DFT results

Y<sub>3</sub>AuO<sub>6</sub> in P-1, #2, hole transport / r2SCAN + SOC / highest power factor over relaxation time (300 K): 11 ×10¹⁰ W/(m K² s) / highest power factor over relaxation time (600 K): 19 ×10¹⁰ W/(m K² s) / highest power factor over relaxation time (900 K): 20 ×10¹⁰ W/(m K² s)
Na<sub>2</sub>ScO<sub>6</sub>Br in R-3, #148 / r²SCAN (remark: doubtful: two programs disagree under PBEsol) / calculated band gap: 1.50 eV
In6ReO12 in R-3 / r²SCAN / quadrupole coupling size (Re): 1102 MHz / highest NQR line (Re): 331 MHz
Mg<sub>2</sub>CdS<sub>3</sub> in Fdd2, #43, S<sub>i</sub> / r2SCAN with HSE06 band edges / unpaired electrons (charge +2): 0.00 / unpaired electrons (charge +1): 1 / unpaired electrons (charge 0): 0.00 / unpaired electrons (charge -2): 0.00
CsPO<sub>2</sub>N<sub>2</sub>H<sub>4</sub> in P4<sub>3</sub>2<sub>1</sub>2, #96 / r²SCAN / electrons per atom (filled shells, N 2p): 4.4 / band centre from the valence band top (filled shells, N 2p): -4.24 eV / electrons per atom (filled shells, H 1s): 0.5 / band centre from the valence band top (filled shells, H 1s): -6.67 eV
NbWIr<sub>2</sub> in P4/mmm, #123 / r²SCAN / states at the Fermi level per eV per atom of its element (Nb 4d): 0.63 / states at the Fermi level per eV per atom of its element (W 5d): 0.87 / states at the Fermi level per eV per atom of its element (Ir 5d): 0.39
non-crystalline Ge<sub>0.36</sub>Te<sub>0.39</sub>S<sub>0.25</sub> / r2SCAN+rVV10 (remark: a learned potential made the glass) / density: 4.55 g/cm³
Ca8Fe5Al3O20 in P1 / r2SCAN+U / elastic constant (C45): 0.4 GPa / elastic constant (C46): -0.3 GPa / elastic constant (C56): 7.4 GPa
RhPd<sub>5</sub> in P4/mmm, #123 / r²SCAN / colour CIELAB (L*): 88 / colour CIELAB (a*): 1 / colour CIELAB (b*): 2 / colour CIELAB (C*): 2
ZnFeSe<sub>2</sub> in P-1, #2 / r2SCAN+rVV10 / magnetic moment: 0.00 μB per atom
nickel oxide in Fm-3m, #225, start: r²SCAN / G₀W₀@r2SCAN / band gap by G0W0 from r2SCAN: 3.66 eV / least direct gap within one spin by G0W0 from r2SCAN: 4.00 eV / splitting of the conduction edge between the spins by G0W0 from r2SCAN: 0.00 eV / splitting of the valence edge between the spins by G0W0 from r2SCAN: 0.00 eV; vs lab value: band gap 4.3 eV (rocksalt (cubic))
lead formate in P2<sub>1</sub>2<sub>1</sub>2<sub>1</sub>, #19 / r2SCAN+rVV10 / electrons per atom (filled shells, C 2p): 2.0 / band centre from the valence band top (filled shells, C 2p): -6.44 eV / electrons per atom (filled shells, O 2p): 4.7 / band centre from the valence band top (filled shells, O 2p): -3.62 eV